Computed values

Q: What does r2SCAN with HSE06 band edges give for Si vacancy in olivine-type Mg2SiS4 in Pnma (remark: further charges may be stable)?
A: The emission width at 300 K (electron capture at charge +1) is 0.54 eV.

Task: estimate the r2SCAN+rVV10 result for CsYS$_{4}$ in P4/nbm, tetragonal.
Answer: hole mass (in the ab plane) 0.34 m_e

Q: What does r2SCAN+rVV10 give for TlHBr in Immm, orthorhombic?
A: The energy above hull is 51 meV/atom, the cohesive energy is 2.64 eV/atom, the density is 5.81 g/cm³ and the formation energy with spin-orbit coupling is -0.531 eV/atom.

Q: What does r2SCAN+rVV10 give for suolunite (Ca$_{2}$Si$_{2}$O$_{5}$(OH)$_{2}$·H$_{2}$O)?
A: The volume is 10.1 Å³/atom.
When it is measured, the volume is 10.29 Å³/atom (diffraction).

Task: estimate the r2SCAN meta-GGA result for Na$_{3}$NpZr$_{2}$N$_{6}$ in C2/m, monoclinic.
Answer: nearest neighbours (Np–N) 2.11 Å, nearest neighbours (Zr–N) 2.23 Å and nearest neighbours (Na–N) 2.56 Å

Q: What does r2SCAN+rVV10 give for RaPb$_{5}$S$_{6}$ in C2/m, monoclinic?
A: The distance to the next valence band is 0.29 eV.

Task: estimate the r2SCAN meta-GGA result for Pd$_{5}$Ag$_{5}$Au$_{2}$ in C2/m, monoclinic.
Answer: shear modulus 43.4 GPa, Young's modulus 118 GPa, Poisson ratio 0.36, density 12.5 g/cm³, hydrostatic bulk modulus 143 GPa and universal anisotropy index 1.1

Task: estimate the r2SCAN+rVV10 result for Rb$_{8}$SnO$_{6}$ in P6$_{3}$cm, hexagonal.
Answer: mean Bader charge (Rb) 0.79 e, mean Bader charge (Sn) 2.24 e and mean Bader charge (O) -1.42 e